DFT results

PdHfSi (F$\bar{4}$3m) by PBEsol => frequency of the lowest Γ-point optical mode (negative values denote imaginary frequencies) 200.1 cm^-1, mean electronic dielectric constant ε$_{∞}$ 17.52, orientation-averaged linear thermal expansion coefficient α$_{L}$(300 K) 6.784 10⁻⁶/K, Grüneisen coefficient at a temperature of 300 K 1.538, constant-pressure heat capacity (Cp) at 300 K 69.57 J/(mol K), absolute entropy at 298.15 K 90.63 J/(mol K)
2H delafossite copper indium oxide (CuInO2) by PBEsol => absolute entropy at 298.15 K 98.72 J/(mol K)
magnesium plumbide (Mg$_{2}$Pb) (Fm$\bar{3}$m) by PBEsol => frequency of the lowest Γ-point optical mode (negative values denote imaginary frequencies) 173.2 cm^-1, orientation-averaged linear thermal expansion coefficient α$_{L}$(300 K) 18.88 10⁻⁶/K, Grüneisen coefficient at a temperature of 300 K 1.482, constant-pressure heat capacity (Cp) at 300 K 73.38 J/(mol K), absolute entropy at 298.15 K 114.60 J/(mol K) [experimental value: linear thermal expansion coefficient = 21.5 10⁻⁶/K (298 K), heat capacity = 72.43 J/(mol K) (300 K), standard entropy = 119.3 J/(mol K) (298 K)]
face-centered cubic lead (Pb) by PBEsol => orientation-averaged linear thermal expansion coefficient α$_{L}$(300 K) 23.63 10⁻⁶/K, Grüneisen coefficient at a temperature of 300 K 2.385, constant-pressure heat capacity (Cp) at 300 K 26.46 J/(mol K), absolute entropy at 298.15 K 62.13 J/(mol K) [experimental value: linear thermal expansion coefficient = 29.4 10⁻⁶/K (A1 (fcc), 273 to 373 K), Grüneisen parameter = 2.73 (293 K, from expansion), heat capacity = 26.7 J/(mol K), standard entropy = 64.8 J/(mol K) (298.15 K, evaluated compilation)]
Cs<sub>2</sub>LiScI<sub>6</sub> (Fm-3m, no. 225) by r2SCAN+rVV10, harmonic => vib. entropy (298 K, r2SCAN) 540 J/(mol K), lowest phonon frequency at cell-doubling wave vectors from r2SCAN (negative values denote imaginary modes) 8 cm^-1, max. phonon frequency at q = 0 (r2SCAN, without NAC) 228 cm^-1, centre of gravity of the r²SCAN vibrational density of states 84 cm^-1, phonon zero-point energy computed with the r2SCAN functional 15.6 meV/atom, top-to-bottom frequency ratio of the lowest-lying gap in the r2SCAN+vdW phonon spectrum (set to 1 in the absence of a gap) 1.13
MgCdTe2 (P3m1) by PBEsol => frequency of the lowest Γ-point optical mode (negative values denote imaginary frequencies) 31.38 cm^-1, orientation-averaged linear thermal expansion coefficient α$_{L}$(300 K) 3.751 10⁻⁶/K, linear thermal expansion coefficient perpendicular to the c axis at 300 K 4.363 10⁻⁶/K, c-axis coefficient of thermal expansion (CTE) at 300 K 2.527 10⁻⁶/K, Grüneisen coefficient at a temperature of 300 K 0.371, constant-pressure heat capacity (Cp) at 300 K 95.80 J/(mol K)
Bi$_{2}$Mg$_{2}$Ba (P$\bar{3}$m1) by PET-OMAD-S (machine-learned potential) => frequency of the lowest Γ-point optical mode (negative values denote imaginary frequencies) 50.76 cm^-1, orientation-averaged linear thermal expansion coefficient α$_{L}$(300 K) 17.08 10⁻⁶/K, linear thermal expansion coefficient perpendicular to the c axis at 300 K 11.13 10⁻⁶/K, c-axis coefficient of thermal expansion (CTE) at 300 K 28.97 10⁻⁶/K, Grüneisen coefficient at a temperature of 300 K 1.372, constant-pressure heat capacity (Cp) at 300 K 123.10 J/(mol K)
Cs$_{2}$PoI$_{6}$ (Fm$\bar{3}$m), temperature: 300 by PET-MAD, anharmonic (SCPH), at 300 K (on a structure that the potential relaxed and DFT didn't) => SCPH atomic volume at 300 K using a machine learning interatomic potential 49.31 Å^3/atom, vibrational entropy at 300 K by SCPH in a learned potential 539.1 J/(mol K) [experimental value: volume = 45.52 Å³/atom (diffraction)]
ordered Zn$_{0.75}$Cd$_{0.25}$Te (P$\bar{4}$3m) by PBEsol => orientation-averaged linear thermal expansion coefficient α$_{L}$(300 K) 7.628 10⁻⁶/K, Grüneisen coefficient at a temperature of 300 K 0.818, constant-pressure heat capacity (Cp) at 300 K 48.50 J/(mol K), absolute entropy at 298.15 K 85.06 J/(mol K)
PtRuHfSi$_{2}$ (I$\bar{4}$m2) by PET-OMAD-S (machine-learned potential) => frequency of the lowest Γ-point optical mode (negative values denote imaginary frequencies) 83.83 cm^-1, orientation-averaged linear thermal expansion coefficient α$_{L}$(300 K) 6.489 10⁻⁶/K, Grüneisen coefficient at a temperature of 300 K 1.631, constant-pressure heat capacity (Cp) at 300 K 110.65 J/(mol K), absolute entropy at 298.15 K 150.40 J/(mol K)
L12 Ga$_{3}$Sc by PET-OMAD-S (machine-learned potential) => frequency of the lowest Γ-point optical mode (negative values denote imaginary frequencies) 123.8 cm^-1, orientation-averaged linear thermal expansion coefficient α$_{L}$(300 K) 19.25 10⁻⁶/K, Grüneisen coefficient at a temperature of 300 K 1.882, constant-pressure heat capacity (Cp) at 300 K 98.28 J/(mol K), absolute entropy at 298.15 K 142.56 J/(mol K)
CsCl-type CsBr (Pm-3m), at 4 GPa by PBEsol => orientation-averaged linear thermal expansion coefficient α$_{L}$(300 K) 20.58 10⁻⁶/K, Grüneisen coefficient at a temperature of 300 K 1.726, constant-pressure heat capacity (Cp) at 300 K 50.74 J/(mol K), absolute entropy at 298.15 K 98.58 J/(mol K) [experimental value: CsBr (CsCl structure, Pm-3m) at ambient pressure: Grüneisen parameter = 1.9 (low-temperature limit (T to 0 K)); CsBr (Pm-3m) at ambient pressure: linear thermal expansion coefficient = 47.1 10⁻⁶/K (283 K), heat capacity = 51.8 J/(mol K) (298 K), standard entropy = 113.1 J/(mol K) (298 K)]